{"formula": "CaBi2Te4", "sg": "R-3m", "xc": "r2SCAN+rVV10", "remark": "without LO-TO splitting", "highest-frequency Γ mode without LO–TO splitting [cm^-1]": 200}
{"formula": "WScYO6", "sg": "P-31c", "xc": "r2SCAN meta-GGA", "remark": "without LO-TO splitting", "highest-frequency Γ mode without LO–TO splitting [cm^-1]": 811}
{"formula": "ordered Cd0.5Mg0.5S", "sg": "Pmn2_1", "xc": "DFT (PBEsol)", "remark": "without LO-TO splitting", "highest-frequency Γ mode without LO–TO splitting [cm^-1]": 347}
{"formula": "Nb2NiSr3O9", "sg": "P-3m1", "xc": "r2SCAN+U", "remark": "without LO-TO splitting", "highest-frequency Γ mode without LO–TO splitting [cm^-1]": 851}
{"formula": "spinel CdCr2Se4", "sg": "Fd-3m", "measured": "highest zone-centre phonon 288 cm⁻¹ (infrared spectroscopy)", "xc": "r2SCAN meta-GGA", "remark": "without LO-TO splitting", "highest-frequency Γ mode without LO–TO splitting [cm^-1]": 289}
{"formula": "Sc2O", "sg": "P6_3mc", "xc": "MACE-MPA-0 (machine-learned potential)", "remark": "without LO-TO splitting", "highest-frequency Γ mode without LO–TO splitting [cm^-1]": 359}
{"formula": "KMg4SbBi2", "sg": "P4/mmm", "case": "uniaxial [001] strain of +0.8%", "xc": "HSE06 hybrid DFT", "remark": "without LO-TO splitting", "highest-frequency Γ mode without LO–TO splitting [cm^-1]": 268}
{"formula": "AlYGeO5", "sg": "Pbam", "xc": "r2SCAN meta-GGA", "remark": "without LO-TO splitting", "highest-frequency Γ mode without LO–TO splitting [cm^-1]": 885}
{"formula": "AgPd2Ba2", "sg": "C2/c", "xc": "r2SCAN meta-GGA", "remark": "without LO-TO splitting", "highest-frequency Γ mode without LO–TO splitting [cm^-1]": 135}
{"formula": "Se", "sg": "C2/m", "case": "pressurized to 2 GPa", "measured": "Se (P3221) at ambient pressure: highest zone-centre phonon 237 cm⁻¹ (Raman-active A1 mode)", "xc": "PET-OMat-S+D3(BJ) (machine-learned potential)", "remark": "without LO-TO splitting", "highest-frequency Γ mode without LO–TO splitting [cm^-1]": 351}
{"formula": "Cu2CaSrO4", "sg": "I4/mmm", "xc": "PBEsol+U", "remark": "has imaginary modes; without LO-TO splitting", "highest-frequency Γ mode without LO–TO splitting [cm^-1]": 568}
{"formula": "BiFeTe", "sg": "P2_1/c", "xc": "r2SCAN meta-GGA", "remark": "doubtful: the cells may differ in a second way, such as a distortion that only some of them made, so their differences needn't come from the stated change; without LO-TO splitting", "highest-frequency Γ mode without LO–TO splitting [cm^-1]": 278}
{"formula": "Sn7Ir5", "sg": "I4mm", "xc": "r2SCAN meta-GGA", "remark": "without LO-TO splitting", "highest-frequency Γ mode without LO–TO splitting [cm^-1]": 225}
{"formula": "VGeBi", "sg": "I4mm", "xc": "DFT-LDA", "remark": "without LO-TO splitting", "highest-frequency Γ mode without LO–TO splitting [cm^-1]": 250}
{"formula": "PdV4", "sg": "Fmmm", "xc": "r2SCAN meta-GGA", "remark": "without LO-TO splitting", "highest-frequency Γ mode without LO–TO splitting [cm^-1]": 268}
{"formula": "Cu2Al2S3Te", "sg": "C2", "xc": "DFT-LDA", "remark": "without LO-TO splitting", "highest-frequency Γ mode without LO–TO splitting [cm^-1]": 439}
{"formula": "CoMoNb", "sg": "I4mm", "xc": "DFT (PBEsol)", "remark": "without LO-TO splitting", "highest-frequency Γ mode without LO–TO splitting [cm^-1]": 261}
{"formula": "CrB4", "sg": "Immm", "xc": "r2SCAN meta-GGA", "remark": "has imaginary modes; without LO-TO splitting", "highest-frequency Γ mode without LO–TO splitting [cm^-1]": 957}
{"formula": "Cu3PSe2S2", "sg": "Pmn2_1", "xc": "r2SCAN meta-GGA", "remark": "without LO-TO splitting", "highest-frequency Γ mode without LO–TO splitting [cm^-1]": 427}
{"formula": "GaIn3SbAs3", "sg": "Amm2", "case": "biaxially strained by +3.6% in the (100) plane, cell otherwise fixed", "xc": "SevenNet-0 (machine-learned potential)", "remark": "without LO-TO splitting", "highest-frequency Γ mode without LO–TO splitting [cm^-1]": 176}
{"formula": "InHf3F15", "sg": "R-3c", "xc": "r2SCAN meta-GGA", "remark": "without LO-TO splitting", "highest-frequency Γ mode without LO–TO splitting [cm^-1]": 644}
{"formula": "ordered Ba0.5Sr1.5Sn", "sg": "Pmc2_1", "xc": "r2SCAN meta-GGA", "remark": "without LO-TO splitting", "highest-frequency Γ mode without LO–TO splitting [cm^-1]": 134}
{"formula": "Ga2Ag2SSe3", "sg": "C2", "xc": "r2SCAN meta-GGA", "remark": "without LO-TO splitting", "highest-frequency Γ mode without LO–TO splitting [cm^-1]": 338}
{"formula": "AlSrO3", "sg": "Pm-3m", "case": "+4.5% [110]/[001] shear strain", "xc": "HSE06 hybrid DFT", "remark": "without LO-TO splitting", "highest-frequency Γ mode without LO–TO splitting [cm^-1]": 637}